## B2 CoHf
PBEsol+DMFT results
remark: not the ground state
electronic specific-heat coefficient γ: 8.920 mJ/(mol K²)

## Co2IrW [Cmcm, no. 63], -0.8% (010) biaxial strain
PBEsol+DMFT results
electronic specific-heat coefficient γ: 13.164 mJ/(mol K²)

## Zr2VSb [P4/mmm]
PBEsol+DMFT results
electronic specific-heat coefficient γ: 11.124 mJ/(mol K²)

## nickel monosilicide (NiSi) [P2_1/c, no. 14]
PBEsol+DMFT results
electronic specific-heat coefficient γ: 2.018 mJ/(mol K²)
experiment: NiSi (Pnma): Sommerfeld coefficient 1.73 mJ/(mol K²)

## CoW [R-3m, no. 166], (10-10) slab, d_slab = 4.6 Å
PBEsol+DMFT results
electronic specific-heat coefficient γ: 10.420 mJ/(mol K²)

## GaMn6Si5Zr [P-6m2, no. 187]
PBEsol+DMFT results
electronic specific-heat coefficient γ: 145.7 mJ/(mol K²)

## rutile iron dioxide (FeO2)
PBEsol+DMFT results
remark: not the ground state; doubtful: differences from other cells or methods may come from unequal k-meshes, smearings or other settings
electronic specific-heat coefficient γ: 64.20 mJ/(mol K²)

## Co2Ni3Pt2 [R3m, no. 160]
PBEsol+DMFT results
electronic specific-heat coefficient γ: 121.38 mJ/(mol K²)